DFT results

compound; space group; case; lab value; method; remark; result
HfMoN; P3m1, #156; lattice fixed to that of HfMoC; -; GGA-PBEsol; -; electron-phonon resistivity at 300 K 22.1 μΩ cm
HfONH; Pnma, #62; -; -; r²SCAN; -; "theoretical density 9.41 g/cm3; cohesive energy per atom 6.11 eV atom⁻¹"
RuCuAl₂; P4/mmm, #123; -; -; PW91; -; softest optical mode frequency at q = 0 (negative if unstable) 131.5 cm^-1
CsAsF₄; P2₁, #4; -; -; r²SCAN; -; ΔEf -2.58 eV atom⁻¹
TaWGe₄; P4/mmm, #123; -; -; r²SCAN; -; softest optical mode frequency at q = 0 (negative if unstable) 121.1 cm^-1
Bi₂AuAlSe₅; P3m1, #156; -; -; LDA; doubtful; average DOS within approximately ±0.2 eV of the Fermi level 0.170 states/eV per atom
Ba2(OH)3I; P-62m; -; -; r2SCAN+rVV10; -; theoretical electronic band gap 3.22 eV
BaPbS₂; R3̄m, #166; (112̄0) face, 6.5 Å thick layer; -; HSE06@PBE; -; surface IP 3.99 eV
SrCd3; P63/mmc; -; -; r²SCAN; -; "theoretical density 6.42 g/cm3; cohesive energy per atom 1.52 eV atom⁻¹; electronic density of states at the Fermi level N(EF) 0.47 per eV per atom"
ScPt₂Ga; Fm3̄m, #225; -; -; r²SCAN; -; "average DOS within approximately ±0.2 eV of the Fermi level 0.415 states/eV per atom; average vF 7.568 10⁵ m/s"
zircon LuVO₄; -; -; bulk modulus 147 GPa (powder, high-pressure X-ray diffraction in methanol-ethanol); r²SCAN; -; bulk modulus B0 151 GPa
LiBa2Sb; Fm-3m; -; -; r2SCAN+rVV10; -; net magnetization 0.00 μ_B/atom